Computed values

Calculations on KSO₃Cl in P3̄m1, trigonal with r2SCAN yield an energy of formation of -1.6 eV per atom.

With optB88-vdW, we obtain for ZrWSe2Te2 in P3m1 an energy of formation of -0.6 eV per atom.

With r2SCAN+rVV10, we obtain for Ca₂SnS in R3̄m, rhombohedral an energy of formation of -1.5 eV per atom.

Calculations on Rb₂CeYSe₄ in P2/m, monoclinic with r2SCAN+rVV10 yield an energy of formation of -2.0 eV per atom.

Calculations on MgSnO2 in Pmm2 with rVV10 yield an energy of formation of -1.9 eV per atom.

Measurements on HfPd3 (P63/mmc) find a formation enthalpy of -354 kJ/mol (powder, direct synthesis calorimetry). With rVV10, we obtain for D024 HfPd3 in P63/mmc an energy of formation of -0.8 eV per atom.

Calculations on RbCuNpSe₃ in Cmcm, orthorhombic with r2SCAN+rVV10 yield an energy of formation of -1.4 eV per atom.

Calculations on Ba2SnTe4 in P21/c with r2SCAN+rVV10 yield an energy of formation of -1.3 eV per atom.

With r2SCAN+rVV10, we obtain for Tl₄PuSe₄ in C2/m, monoclinic an energy of formation of -0.9 eV per atom.

With SCAN, we obtain for HfHgSe₂ in R3̄m, rhombohedral an energy of formation of -1.1 eV per atom.

Calculations on HfW₂C₂ in R3̄m, rhombohedral with PBEsol yield an energy of formation of -0.4 eV per atom.

With TM, we obtain for Y6NiPdAg4 in C2/m an energy of formation of -0.3 eV per atom.